Calculated properties

1. monoclinic AlSn2Sr (P21/m): r2SCAN mean Bader charge on strontium atoms 1.40 e, mean Bader charge on aluminum atoms 0.90 e, mean Bader charge on tin atoms -1.15 e
2. Ce(AsO4)F (Pnma), holes: r²SCAN + SOC maximum PF/τ at 300 K 6.2 ×10¹⁰ W/(m K² s), maximum PF/τ at 600 K 10 ×10¹⁰ W/(m K² s)
3. Sc2VPO8 (I-4m2): LAK directional harmonic mean hole mass ⟨1/m_h*⟩⁻¹ 5.014 m₀
4. cubic Cu2Na (Fd-3m): MS-PBEl N(E) within ~0.2 eV of E_F 0.272 states/eV per atom
5. Li4CrVTe2O12 (P1): r2SCAN shortest V–O bond length 1.74 angstrom, shortest Te–O bond length 1.88 angstrom, shortest Li–O bond length 1.92 angstrom, shortest Cr–O bond length 1.95 angstrom
6. rhombohedral La2PtS (R-3m): r²SCAN+rVV10 ε_2 at 0.5 eV excluding the intraband (Drude) term 52, ε_2 at 0.75 eV excluding the intraband (Drude) term 36, ε_2 at 1 eV excluding the intraband (Drude) term 16, ε_2 at 1.25 eV excluding the intraband (Drude) term 7.8, ε_2 at 1.5 eV excluding the intraband (Drude) term 9.3, ε_2 at 2 eV excluding the intraband (Drude) term 2.8
7. tetragonal CrB (I41/amd): r2SCAN (remark: metallic, and in good metals electrons carry most of the heat) bulk modulus divided by modulus of rigidity 1.12, compressional wave velocity 9.71 km s⁻¹, v_t 6.20 km s⁻¹, average elastic wave velocity v_m 6.81 km s⁻¹, Debye temp. 1004 K, minimum lattice thermal conductivity 3.0 W/mK
8. Heusler AlCo2Ti (Fm-3m): vdW-DF2 spin moment at the Co site 0.64 μB; vs lab value: ordered moment 0.35 μB (for Co)